Computed values

[r2SCAN] Fe4 Pd3 Pt1 (#51): Drude plasma frequency = 5.46 eV, Fermi-surface rms average of v_F = 4.85 ×10⁵ m/s, ρ_0λ product = 11.0 ×10⁻¹⁶ Ω m², min. plasma freq. = 5.44 eV, maximum plasma frequency = 5.47 eV, ρλ product along the best axis = 10.1 ×10⁻¹⁶ Ω m²
[r2SCAN] Co4 Ga1 Ge1 Ti2 (#166): Drude plasma frequency = 2.72 eV, Fermi-surface rms average of v_F = 3.20 ×10⁵ m/s, ρ_0λ product = 23.5 ×10⁻¹⁶ Ω m², min. plasma freq. = 2.72 eV, maximum plasma frequency = 2.73 eV, ρλ product along the best axis = 23.2 ×10⁻¹⁶ Ω m²
[r2SCAN] Al1 Sc3 Zn2 (#65): Drude plasma frequency = 3.54 eV, Fermi-surface rms average of v_F = 3.28 ×10⁵ m/s, ρ_0λ product = 15.5 ×10⁻¹⁶ Ω m², min. plasma freq. = 3.27 eV, maximum plasma frequency = 3.89 eV, ρλ product along the best axis = 13.3 ×10⁻¹⁶ Ω m²
[r2SCAN] Ge2 Mg3 Pd1 Sc3 (#189): Drude plasma frequency = 2.43 eV, Fermi-surface rms average of v_F = 4.21 ×10⁵ m/s, ρ_0λ product = 39.6 ×10⁻¹⁶ Ω m², min. plasma freq. = 1.60 eV, maximum plasma frequency = 3.56 eV, ρλ product along the best axis = 21.1 ×10⁻¹⁶ Ω m²
[r2SCAN] Na2Pd2USe4 (C2/m): Drude plasma frequency = 0.90 eV, Fermi-surface rms average of v_F = 1.73 ×10⁵ m/s, ρ_0λ product = 117 ×10⁻¹⁶ Ω m², min. plasma freq. = 0.36 eV, maximum plasma frequency = 1.35 eV, ρλ product along the best axis = 57.1 ×10⁻¹⁶ Ω m²
[r2SCAN+rVV10] platinum ditelluride (#186): Drude plasma frequency = 2.33 eV, Fermi-surface rms average of v_F = 4.21 ×10⁵ m/s, ρ_0λ product = 40.6 ×10⁻¹⁶ Ω m², min. plasma freq. = 2.29 eV, maximum plasma frequency = 2.42 eV, ρλ product along the best axis = 40.5 ×10⁻¹⁶ Ω m² [measured: PtTe2 (P-3m1): plasma energy 3.43 eV (in the basal plane, at 10 K, from infrared reflectivity, on a single crystal)]
[r2SCAN] LaCm4N5 (#79): Drude plasma frequency = 0.72 eV, Fermi-surface rms average of v_F = 3.24 ×10⁵ m/s, ρ_0λ product = 345 ×10⁻¹⁶ Ω m², min. plasma freq. = 0.45 eV, maximum plasma frequency = 0.82 eV, ρλ product along the best axis = 280 ×10⁻¹⁶ Ω m²
[r2SCAN] Co3 Hf2 (#64): Drude plasma frequency = 2.23 eV, Fermi-surface rms average of v_F = 2.01 ×10⁵ m/s, ρ_0λ product = 21.6 ×10⁻¹⁶ Ω m², min. plasma freq. = 1.79 eV, maximum plasma frequency = 2.84 eV, ρλ product along the best axis = 14.0 ×10⁻¹⁶ Ω m²